DFT results

When Hf1 In1 N2 (space group P4/mmm, No. 123) (1 + 1 superlattice) is calculated with SCAN, the density of states within about 0.4 eV of the Fermi energy is 0.261 states/eV per atom.
We ran r2SCAN on As4 Hf7 (space group C2/m, No. 12) and found that its Hf 5d orbital occupancy per atom is 3.2, its normalized first moment of the occupied Hf 5d projected density of states about E_F is -2.26 eV, its As 4s orbital occupancy per atom is 1.4, its normalized first moment of the occupied As 4s projected density of states about E_F is -12.09 eV, its As 4p orbital occupancy per atom is 3.7 and its normalized first moment of the occupied As 4p projected density of states about E_F is -4.23 eV.
We ran r2SCAN+rVV10 on Ac1 Rb1 S4 Si1 (space group P21/m, No. 11) and found that its hole effective mass along the b axis is 0.32 m₀ and its hole eff. mass (18° from [10−1]) is 40 m₀.
When Co1 Fe1 In1 (space group I4mm, No. 107) is calculated with r2SCAN, the lowest optical-branch frequency at the BZ center (negative for an imaginary mode) is 141.5 cm⁻¹.
When hexagonal iron monogermanide is calculated with PBE+D3, the m_spin(Fe) is 1.44 μ_B. In the lab, it shows an ordered moment of 1.5 μB (B35-type hexagonal kagome (CoSn type), single crystal, for Fe, neutron scattering).
When a neutral copper vacancy in Cu2 Ge4 Nb1 V1 (space group P4mm, No. 99) (32-atom cell) is calculated with vdW-DF-C09, the density of states within about 0.4 eV of the Fermi energy is 0.329 states/eV per atom.
When Be on C's site in 4H-SiC (space group P63mc) (site 2a at 0 0 0.19) is calculated with DD-RSH-CAM (remark: further charges may be stable), the no-phonon line energy for hole trapping by the defect in charge state -1 is 1.87 eV, the lattice relaxation energy for hole capture by the -1 charge state is 0.40 eV, the average phonon energy for hole capture in charge state -1 is 83 meV, the Huang–Rhys factor S (lower bound, hole capture, q = -1) is 4.8, the ΔE_b (classical, nonradiative hole capture, q = -1) is 1.36 eV and the free-to-bound emission peak (radiative hole capture, initial q = -1) is 1.47 eV.
When Cu1 F6 Sn1 (space group C2/c, No. 15) is calculated with r2SCAN+U, the net spin moment is 0.0 μB/atom.
When Cu4 Mn1 Ti1 Zn2 (space group P4/mmm, No. 123) is calculated with r2SCAN, the incompressibility is 132 GPa.
We ran r2SCAN on Ge2 Hf1 N4 (space group Pnma, No. 62) and found that its D_calc is 7.56 g/cm^3, its energy relative to the most stable decomposition products is 74 meV per atom and its cohesive energy per atom is 5.41 eV per atom.
When C2 Ca1 Hg1 O6 (space group R-3, No. 148) is calculated with r2SCAN, the valence-band hole effective mass within the ab plane is 1.8 m₀ and the hole effective mass along c is 4.5 m₀.
When In3 Se4 Y1 (space group R-3m, No. 166) is calculated with r2SCAN+rVV10 shifted to the HSE06 gap, the ordinary index n_o at 589 nm (E ⊥ c) is 3.65 and the RI at 589 nm (along c) is 2.92.